First-principles data

## rock-salt KF
MS2 results
elastic modulus C33: 72.1 GPa
elastic modulus C44: 13.3 GPa
elastic modulus C66: 13.3 GPa
experimental value: C44 12.32 GPa (single crystal, 300 K)

## Ta2Fe3Si in P6_3/mmc
r2SCAN meta-GGA results
volume: 13.2 Å^3/atom

## AgAu2 in I4_1/amd
r2SCAN meta-GGA results
average Bader volume of Ag: 15.4 Å3
average Bader volume of Au: 18.4 Å3

## FeP2O7 in P2_1/m
r2SCAN+U results
average Bader volume of Fe: 7.3 Å3
average Bader volume of P: 2.8 Å3
average Bader volume of O: 16.5 Å3

## CaNiN in P4_2/mmc, double counting: fixed, bands: r2scan, kelvin: 600
r2SCAN+DMFT at 600 K with no U on the anions and a fixed double counting, paramagnetic results
charge gap of the paramagnetic DMFT solution: 0.0 eV
DMFT mass enhancement 1/Z: 1.35
γ_DMFT per f.u.: 4.0 mJ/(mol K²)
largest long-time local moment (z component, paramagnetic DMFT): 0.12 Bohr magnetons
maximum instantaneous local moment along a single axis (DMFT): 1.03 Bohr magnetons

## SrCaAu2 in Amm2
r2SCAN meta-GGA results
ε2 at 3 eV excluding the intraband (Drude) term: 7.3
ε2 at 5 eV excluding the intraband (Drude) term: 4.9

## Ba4As3 in I-43d
DFT (PBEsol) results
volume: 33.7 Å^3/atom

## Y2FeC4 in Ibam
r2SCAN meta-GGA results
volume: 12.9 Å^3/atom

## Fe5Sn in C2/m
r2SCAN meta-GGA results
net spin moment μS from a spin-orbit calculation: 13.03 μB per formula unit

## DyGa2 in P6/mmm
r2SCAN meta-GGA results
remark: 4f moments left out
net magnetization: 0.00 μB/atom

## EuRe2O8 in P-3m1
r2SCAN+rVV10 results
abs(m_spin) on Eu (SOC): 6.50 Bohr magnetons
net spin moment μS from a spin-orbit calculation: 6.97 μB per formula unit

## AuSnSe in Pnma
r2SCAN+rVV10 results
ε2 at 3 eV excluding the intraband (Drude) term: 20
ε2 at 5 eV excluding the intraband (Drude) term: 5.8

## Ba3GaO4F in I4/mcm
r2SCAN meta-GGA results
E_f: -2.96 eV atom⁻¹

## Mg10TiSnO8(BO3)4 in C2/m
HSE06 hybrid DFT results
E_f: -2.74 eV atom⁻¹

## Cd2SnSiP4 in I-4
r2SCAN with spin–orbit coupling results
intrinsic a-axis conductivity normalised by the relaxation time τ at 900 K: 0.00049 ×10¹⁸ per Ω m s
σcc/τ at zero doping and T = 900 K: 0.00042 ×10¹⁸ per Ω m s

## Ti6CuTe2 in P-62m
PET-OMAD-S (machine-learned potential) results
E_f: -0.43 eV atom⁻¹

## MnCoPtZn in F-43m
r2SCAN meta-GGA results
D(EF) with spin-orbit interaction: 0.31 per eV per atom
atomization energy per atom with SOC: 3.98 eV atom⁻¹

## wurtzite-stannite Cu2CdSiS4
HSE06 hybrid DFT results
ρ_calc: 4.22 g/cc
E_hull (compound itself excluded from the hull): -31 meV/atom
experimental value: density 4.2621 g/cm³ (low-temperature, orthorhombic, X-ray density)

## C14H8CuN4S2 in C2/c
r2SCAN+rVV10 results
net magnetization: 0.03 μB/atom

## Ho5Ni2In4 in Pbam
r2SCAN meta-GGA results
average Bader volume of Ho: 18.0 Å3
average Bader volume of Ni: 20.6 Å3
average Bader volume of In: 29.8 Å3

## LaPtSnH2 in P6_3/mmc
r2SCAN meta-GGA results
electric field gradient (EFG) Vzz at lanthanum nuclei: -3.15 ×10²¹ V/m²
La quadrupolar asymmetry parameter ηQ: 0.00
La quadrupolar coupling constant CQ (absolute value): 15.7 MHz
highest zero-field quadrupole resonance frequency of the La nuclei: 3.36 MHz
electric field gradient (EFG) Vzz at tin nuclei: 14.4 ×10²¹ V/m²
Sn quadrupolar asymmetry parameter ηQ: 0.00

## Ti5NbIr2 in P-4m2
r2SCAN meta-GGA results
unscreened plasma frequency: 2.85 eV
Fermi-surface rms average of vF: 2.34 ×10⁵ m/s
ρ·λ: 15.7 ×10⁻¹⁶ Ω m²
smallest principal plasma frequency: 2.48 eV
maximum plasma frequency: 3.02 eV
ρ × λ (best axis): 14.4 ×10⁻¹⁶ Ω m²

## EuInN in P4/nmm
r2SCAN meta-GGA results
electric field gradient (EFG) Vzz at indium nuclei: -18.4 ×10²¹ V/m²
In quadrupolar asymmetry parameter ηQ: 0.00
In quadrupolar coupling constant CQ (absolute value): 343 MHz
highest zero-field quadrupole resonance frequency of the In nuclei: 57.2 MHz
electric field gradient (EFG) Vzz at nitrogen nuclei: 3.76 ×10²¹ V/m²
N quadrupolar asymmetry parameter ηQ: 0.00

## Mg5S2SeTe2 in R3m
DFT (PBEsol) results
lowest zone-center optical phonon frequency (negative if imaginary): 25.29 1/cm

## LiInW2O8 in C2/c
HSE06 hybrid DFT results
computed largest spacing between adjacent energy levels near the Fermi level: 4.619 eV
computed energy of the lowest unoccupied state relative to the highest occupied state: 4.619 eV

## (001) LaOs2GeSi surface in I4mm
r2SCAN meta-GGA results
surface energy: 1.31 J m⁻²

## C11H16ClN5O2 in Cc
r2SCAN+rVV10 results
average C Bader charge: 0.74 e
average H Bader charge: 0.05 e
average O Bader charge: -1.12 e
average N Bader charge: -1.28 e
average Cl Bader charge: -0.23 e

## Ca3Ru2Ga9 in Immm
r2SCAN meta-GGA results
unscreened Drude ħω_p: 3.27 eV
lowest principal unscreened plasma frequency: 2.53 eV
energy of the lowest-lying plasmon: 14.47 eV
solar-weighted absorptance of an optically thick sample: 43 %
visible transmittance T_vis at a film thickness of 10 nm: 24 %
hyperbolic spectral bandwidth Δ(ħω): 0.00 eV

## SrRu3O9 in P2_1/m, double counting: following, kelvin: 600
r2SCAN+DMFT at 600 K, paramagnetic results
charge gap of the paramagnetic DMFT solution: 0.0 eV

## C10H5F5Fe in P2_1/m, external pressure of 2 GPa
SOGGA11-X results
computed Eg: 7.08 eV

## Ru6Ga5Sb in Immm
r2SCAN meta-GGA results
average Ru Bader charge: -0.57 e
average Ga Bader charge: 0.57 e
average Sb Bader charge: 0.58 e

## WSe2 in P-6m2, holes
r2SCAN with spin–orbit coupling results
remark: The undoped crystal's own electrons and holes change the coefficient by 10 μV/K or more up to 10¹⁸ per cm³ at 900 K, and the second set's often at heavier doping and lower temperature too. Those values hang on the gap, and on giving electrons and holes the same relaxation time. r2SCAN usually makes a gap too narrow. HSE06 gives these bands a gap of 1.46 eV
Seebeck coefficient α for a doping density of 1e+18/cm³ at 600 K: 623 uV/K
Seebeck coefficient α for a doping density of 1e+19/cm³ at 600 K: 425 uV/K
Seebeck coefficient α for a doping density of 1e+20/cm³ at 600 K: 235 uV/K
Seebeck coefficient α for a doping density of 1e+21/cm³ at 600 K: 74 uV/K